First-principles data

At the r2SCAN+rVV10 with HSE06 band edges level, a B-on-Ge substitution in alpha-GeTe shows an unpaired electron number in the q = +1 state of 0.00, an unpaired electron number in the q = 0 state of 1 and an unpaired electron number in the q = -1 state of 0.00.
At the r²SCAN level, LaSc$_{2}$Zn in P4/mmm, No. 123 shows a 3d orbital population per Zn atom (occupied states) of 9.9 and an occupied Zn 3d band center relative to the Fermi level of -7.16 eV.
According to r²SCAN, Ti$_{2}$AuBe$_{2}$ in P4/mbm, No. 127 has a compression modulus of 150 GPa.
At the r2SCAN+rVV10 level, C$_{28}$H$_{22}$Cl$_{2}$N$_{4}$O$_{8}$Re$_{2}$ in P$\bar{1}$, No. 2 shows a mean atomic volume of 11.1 Å³ per atom.
According to r²SCAN, Ba2PdAu in P21/m has a C$_{44}$ of 17.7 GPa, a C$_{55}$ of 14.1 GPa, a C$_{66}$ of 18.6 GPa, a C$_{15}$ of -1.8 GPa, a C$_{25}$ of -0.8 GPa and a C$_{35}$ of -1.6 GPa.
According to r2SCAN with spin–orbit coupling, Al3LuCaO7 in P21, No. 4 has a valence-band spin splitting of 0.00 meV and a conduction-electron spin splitting of 0.00 meV.
At the HSE06 level, a (100) slab of Ti$_{2}$NbGe$_{2}$ in P4/mbm, No. 127 (13.6 Å film) shows a work function of 4.12 eV.
At the RPA@r2SCAN level, CrNbO$_{3}$ in R$\bar{3}$, No. 148 (remark: doubtful: it includes the strain energy of another functional's geometry) shows a formation enthalpy of -2.25 eV per atom.
At the r2SCAN+rVV10 level, C$_{16}$H$_{17}$NO$_{2}$S in P2$_{1}$, No. 4 shows a main component V$_{zz}$ of the EFG tensor at N of 7.50 ×10²¹ V/m², a η$_{Q}$(N) of 0.82, an unsigned quadrupole coupling constant (QCC) of N of 3.70 MHz, a N NQR frequency ν$_{NQR}$ (highest line) of 3.53 MHz, a main component V$_{zz}$ of the EFG tensor at S of 3.57 ×10²¹ V/m² and a η$_{Q}$(S) of 0.31.
Experimentally, SrZrO3 (Pnma) has a volume of 13.79 Å³/atom (diffraction). According to r²SCAN, orthorhombic perovskite SrZrO$_{3}$ in Pnma, No. 62 has a mean atomic volume of 13.9 Å³ per atom.
According to r²SCAN, a (103) slab of AgCdAlTe$_{3}$ in I$\bar{4}$2d, No. 122 has a surface formation energy of 0.31 J m-2.
At the PET-MAD-S 1.6 (machine-learned potential) level, K$_{3}$RbPbP$_{2}$ in R3m, No. 160 shows a lowest zone-center optical phonon frequency (negative if imaginary) of -145.7 cm⁻¹.
According to r2SCAN+U, Nb2PuBa3O9 in P-3m1, No. 164 has a largest local spin moment inside an integration sphere of 4.24 μB.
At the r²SCAN level, CoAsS in Pmn2$_{1}$, No. 31 shows a formation enthalpy of -0.48 eV per atom.
At the r²SCAN level, HfMnCo2 in Fm-3m shows a DOS at the Fermi level (SOC included) of 0.38 per eV per atom and a cohesion energy calculated with SO coupling of 4.97 eV per atom.
According to LDA, a (010) slab of TaNiGe in Pnma, No. 62 (5.6 Å film) has an electronic density of states near the Fermi level (within about 0.2 eV) of 0.766 states/eV per atom.
According to r²SCAN, Ca$_{3}$Ag(CO$_{3}$)$_{4}$ in C2, No. 5 has a N(E$_{F}$) of 0.15 per eV per atom.
According to r2SCAN+rVV10, YBiTe$_{3}$ in P2$_{1}$/m, No. 11 has an E(VB) − E(VB−1) of 0.00 eV.
At the RPBE level, a (101) slab of Ni$_{4}$CuZn$_{3}$ in I4/mmm, No. 139 (remark: on the Ni2CuZn side of (101), nearest to Ni) shows a dissociative adsorption barrier of gas-phase H$_{2}$ (RPBE) of 0.11 eV.
At the r2SCAN+U shifted to the HSE06 gap level, BaMgWF$_{7}$ in P2$_{1}$/c, No. 14 shows a direct absorption edge (α = 1 μm⁻¹) of 5.57 eV, a theoretical blueshift of the absorption onset from the bandgap of 1.61 eV, a direct absorption edge (α = 10 μm⁻¹) of 8.44 eV, an α$_{direct}$ at λ = 589 nm of 0.00 per μm and an ideal solar conversion efficiency of a 0.5 micron thick PV cell without phonon-assisted absorption of 0.0 %.
At the r²SCAN level, Rb$_{2}$KTiOF$_{5}$ in I4mm, No. 107 shows an E$_{hull}$ of 0.0 meV/atom, a cohesive energy of 4.71 eV per atom and a ρ of 3.50 g/cc.
At the r²SCAN level, Ga$_{2}$Al$_{5}$ in C2/c, No. 15 shows a ρ of 3.93 g/cc.
According to r²SCAN, BaSr$_{3}$Ag$_{4}$ in Im$\bar{3}$m, No. 229 has an interband contribution to ε$_{2}$ at 3 eV of 6.7 and an interband contribution to ε$_{2}$ at 5 eV of 3.4.
At the r2SCAN shifted to the HSE06 gap level, Rb$_{3}$AgO$_{3}$ in P$\bar{1}$, No. 2 shows a principal refractive index at 589 nm (41° from a) of 1.73, a refractive index at 589 nm nearly normal to the ac plane of 2.15 and a principal index of refraction at λ = 589 nm with vibration direction 41° from c of 2.35.
At the HSE06 level, Fr2AuBr in R-3m shows a theoretical smallest valence-to-conduction band separation at the same k-point of 3.49 eV, a theoretical band-gap energy (incl. SOC) of 3.02 eV and a theoretical smallest same-k valence-to-conduction gap with SOC of 3.39 eV.
At the HSE06 level, Cs3SmEr2Se6 in C2/m (remark: 4f levels left out) shows a theoretical bandgap of 2.56 eV.
According to r²SCAN, Y$_{6}$P$_{3}$TeSe$_{2}$ in C2/m, No. 12 (on the lattice of Sc6P3TeSe2) has a lowest zone-center optical phonon frequency (negative if imaginary) of 96.96 cm⁻¹.
When CdSe (P63mc) is measured, the zone-centre TO phonon is 164 cm⁻¹ (wurtzite, A1). According to HSEsol, cadmoselite (CdSe) (remark: the highest polar mode's) has a zone-centre transverse optical phonon frequency of 173 cm⁻¹.
At the LDA level, a neutral Sn-site vacancy in SnSi$_{4}$C in Imm2, No. 44 (30-atom cell) shows an electronic density of states near the Fermi level (within about 0.4 eV) of 0.185 states/eV per atom.
According to r²SCAN, a (101) slab of UPtZn in Pnma, No. 62 has a work function of 3.77 eV.
At the r²SCAN level, Rb$_{4}$AuICl$_{2}$ in P2/m, No. 10 shows an RMS displacement per Cartesian direction of Au atoms at 0 K of 5.1 pm and an RMS displacement per Cartesian direction of Au atoms at 300 K of 20.1 pm.
According to HSE06, a (10$\bar{1}$0) slab of CdSnS$_{2}$ in P6$_{3}$mc, No. 186 (14.1 Å film) has a mean nearest-neighbor separation of 2.572 Å, a film thickness t from the outermost nuclear positions of 14.97 Å and a minimum distance between any two atoms of 2.429 Å.